Computed values

Fe1 Sb2 Y1 (P4/nmm) was studied in DFT (r2SCAN), where its Im ε$_{inter}$ at ħω = 3 eV equals 13 and its Im ε$_{inter}$ at ħω = 5 eV equals 8.9.
Within DFT (r2SCAN), Ag2ZnAl (Pmm2) is found to have a bulk resistivity times mean free path along the axis where the product is largest of 11.5 ×10⁻¹⁶ Ω m².
Within r2SCAN+rVV10, Pm-3m ErMg(110) on Ama2 Sr2GeSe4(010), fit 2 is found to have a shortest interatomic distance across the interface of 2.54 Å and an interface dipole barrier of 1.42 eV.
Experiment gives Pd3 Ti1 (Pm-3m) a volume of 13.94 Å³/atom (diffraction). Within DFT (r2SCAN), Pd3 Ti1 (I4/mmm) is found to have an average volume per atom of 14.8 Å³ per atom.
Within r2SCAN+rVV10, Al5 Au1 Te8 (P$\bar{4}$2m) (temperature: 300 K) is found to have a κ$_L$ of 1.2 W/mK, a monoisotopic lattice thermal conductivity of 1.2 W/mK, a phonon thermal conductivity for a grain size of 100 nm of 0.95 W/mK, a thermal diffusivity α (lattice only) of 0.92 mm²/s, a volumetric heat capacity at constant volume of 1.26 MJ/(m³ K) and a heat-capacity-weighted anharmonic phonon linewidth as a percentage of frequency of 2.9.
Within hybrid DFT (HSE06), Zn replacing Cu in Cu1 Mg1 O4 V1 (Cmcm) (remark: further charges may be stable) is found to have a charge-state transition level (+/0) referenced to the VBM of 1.19 eV and a charge-state transition level (+/0) under the CBM of 1.45 eV.
CaZnSe2 (I-42d) was studied in WC, where its average volume per atom equals 25.0 Å³ per atom.
Within DFT-LDA, Ba3 Ni1 O9 Sb2 (P6$_3$mc) is found to have a spin moment at the Ni site of 1.36 μB.
Within DFT (r2SCAN), O1 Zr6 (P$\bar{3}$1m) (nonmagnetic calculation) is found to have a density ρ of 6.53 g/cm³, a cohesive energy of 6.14 eV per atom and a DOS(E$_F$) of 0.57 per eV per atom.
In experiments on SrTeO3 (C2), the volume is 17.89 Å³/atom (295 K, diffraction). SrTeO3 (Pbca) was studied in DFT (r2SCAN), where its average volume per atom equals 18.1 Å³ per atom.
Within r2SCAN+rVV10, Cs3 Te6 Th2 Y1 (C2/m) is found to have an average QTAIM atomic volume of Cs of 39.5 Å^3, an average QTAIM atomic volume of Y of 17.4 Å^3, an average QTAIM atomic volume of Th of 25.5 Å^3 and an average QTAIM atomic volume of Te of 47.6 Å^3.
Ni2Au (P-3m1) was studied in PET-OMat-S (machine-learned potential), where its average volume per atom equals 13.5 Å³ per atom.